r2SCAN+U+rVV10 predicts that CoMn2Br6 in C2/m has a volume of 26.2 Å³/atom. r²SCAN predicts that BaCa2Zn2 in P2_1/m has a mean Bader basin volume (Ba) of 35.4 Å³, a mean Bader basin volume (Ca) of 19.8 Å³ and a mean Bader basin volume (Zn) of 46.6 Å³. r²SCAN gives SrGd2O4 in Fd-3m a largest spin moment within a sphere of 6.86 μB, a mean spin splitting in the top 1 eV of filled states of 0.037 eV, a mean spin splitting in the bottom 1 eV of empty states of 0.038 eV and a best other order less best altermagnet of 0.0 meV per magnetic atom. As measured, SrGd2O4 (Pnma) has an ordered moment of 6.8 μB (for Gd, 1.6 K, powder neutron diffraction). r²SCAN gives In2BP3 in I-4m2 (-1.5% axial strain in the [001] direction) (remark: without LO-TO splitting) a top optical phonon of 614 cm-1. r2SCAN+rVV10 gives Na2BaSnS4 in I-42m a hole mass (in the ab plane) of 1.3 m_e and a hole mass (along c) of 2.0 m_e. HSE06 predicts that Li2CuO2 in Immm has an electronic permittivity of 3.48, a refractive index of 1.87, a birefringence of 0.339, a reflectance below the gap of 0.091 and an electronic polarisability of 5.24 Å³ per formula unit. r²SCAN gives YSc5Ga6 in Immm a resistivity times mean free path along worst axis of 21.4 ×10⁻¹⁶ Ω m². r2SCAN+U gives CoGa2O5 in Pnnm a largest atomic moment of 3.00 μB, a magnetisation of 0.00 T and a lead of parallel spins over the best other order of -85 meV per magnetic atom.